Computed values

According to PBEsol+DMFT, HfWTiN3 [P-3m1] has an electronic specific-heat coefficient γ of 6.822 mJ/(mol K²).
At the PBEsol+DMFT level, ZrNbCN [Pmma] shows an electronic specific-heat coefficient γ of 1.912 mJ/(mol K²).
According to PBEsol+DMFT, Ba$_{2}$CuO$_{3}$ [Immm, no. 71] ((001) plane strained biaxially by +0.75%) has an electronic specific-heat coefficient γ of 1.956 mJ/(mol K²).
At the PBEsol+DMFT level, ZrTiSe$_{3}$Te [Cm, no. 8] (at 3 gigapascals) shows an electronic specific-heat coefficient γ of 2.814 mJ/(mol K²).
At the PBEsol+DMFT level, BaVNiP$_{2}$ [I$\bar{4}$m2, no. 119] ((001) plane strained biaxially by +2%) shows an electronic specific-heat coefficient γ of 25.570 mJ/(mol K²).
At the PBEsol+DMFT level, V$_{5}$Te$_{4}$ [I4/m, no. 87] (shear strain of +1.5% between the [001] and [110] directions) shows an electronic specific-heat coefficient γ of 32.283 mJ/(mol K²).
At the PBEsol+DMFT level, Nb$_{2}$PdSi$_{2}$ [Immm, no. 71] (-0.75% [100] uniaxial strain) shows an electronic specific-heat coefficient γ of 4.275 mJ/(mol K²).
According to PBEsol+DMFT, V$_{2}$SiSb$_{3}$ [P$\bar{4}$m2, no. 115] has an electronic specific-heat coefficient γ of 11.118 mJ/(mol K²).
At the PBEsol+DMFT level, rock-salt NbC [Fm-3m] (+2.25% uniaxial strain along [111]) shows an electronic specific-heat coefficient γ of 1.800 mJ/(mol K²). Experiment gives NbC (Fm-3m) a Sommerfeld coefficient of 3 mJ/(mol K²) (from the normal state's heat capacity, on a pressed powder).
According to PBEsol+DMFT, SrCaIrRh$_{3}$ [R3m, no. 160] ((11$\bar{2}$0) plane strained biaxially by +1%) has an electronic specific-heat coefficient γ of 19.248 mJ/(mol K²).
According to PBEsol+DMFT, HfCoGe [P4/nmm, no. 129] has an electronic specific-heat coefficient γ of 8.190 mJ/(mol K²).
According to PBEsol+DMFT, ZrNiGe [Pnma, no. 62] (+2% [010] uniaxial strain) has an electronic specific-heat coefficient γ of 2.310 mJ/(mol K²).
According to PBEsol+DMFT, MoGe [P2$_{1}$3, no. 198] has an electronic specific-heat coefficient γ of 4.004 mJ/(mol K²).
According to PBEsol+DMFT, Heusler NbCo$_{2}$Al (-1.5% [001] uniaxial strain) has an electronic specific-heat coefficient γ of 25.356 mJ/(mol K²).
According to PBEsol+DMFT, ScNiCu [I4mm, no. 107] has an electronic specific-heat coefficient γ of 6.147 mJ/(mol K²).
At the PBEsol+DMFT level, MgTiHgGa [Pmmm, no. 47] shows an electronic specific-heat coefficient γ of 5.716 mJ/(mol K²).